Calculated properties

HSE06@PBE run on rock-salt NaF (space group Fm-3m) finished: calculated E_gap = 8.44 eV; vs observed: optical gap 10.6 eV (lowest absorption peak)
DFT-PBE run on cubic palladium (space group Fm-3m) finished: elastic stiffness coefficient c44 = 61.87 GPa, Poisson's ratio from the Hill-averaged bulk and shear moduli = 0.385, longitudinal wave speed cL in a polycrystal = 4.408 km/s, transverse sound velocity vt of the polycrystalline aggregate = 1.908 km/s, θD from elastic constants = 258.5 K; vs observed: C44 71.73 GPa (single crystal, 300 K), Poisson's ratio 0.39 (fcc), longitudinal speed of sound 4.64 km/s (cubic, 0 K), transverse speed of sound 1932 m/s (polycrystal, 293 K), Debye temperature 274 K (fcc)
SevenNet-0 (machine-learned potential) run on hexagonal Zr3MoN4 (space group P-6m2) finished: Hill-averaged shear modulus GH = 78.59 GPa, polycrystalline Young's modulus (Hill) = 212.6 GPa, elastic stiffness coefficient c11 = 321.2 GPa, elastic stiffness coefficient c12 = 179.8 GPa, elastic stiffness coefficient c13 = 188.1 GPa, elastic stiffness coefficient c33 = 432.7 GPa
GW (G0W0@r2SCAN) run on monoclinic NaNbO2F2 (space group Pc) finished: calculated E_gap = 5.48 eV
DFT (LDA) run on diamond cubic Si (space group Fd-3m), at 4.5 GPa finished: direction-averaged optical dielectric constant = 13.21, long-wavelength refractive index n∞ averaged over polarisation directions = 3.634, linear birefringence (e-ray index minus o-ray index) = 0.000; vs observed: Si (Fd-3m) at ambient pressure: electronic permittivity 12 (rounded value), refractive index 3.49 (average index)
r2SCAN+rVV10 run on hexagonal Mn2CrTe3 (space group P63/mcm) finished: highest magnetic moment on any atom = 4.38 Bohr magnetons, μ_0M_s = 0.33 T, magnitude of the spin polarization at the Fermi level = 100 %, energetic preference for ferromagnetism over the lowest-lying alternative ordering = -77 meV per magnetic atom
r2SCAN+U run on orthorhombic BaCo2O4 (space group Cmce) finished: crystallographic density Dx = 4.83 g/cc
DFT-PBE run on tetragonal InAl2N3 (space group I-4m2) finished: volume per atom = 12.2 Å³ per atom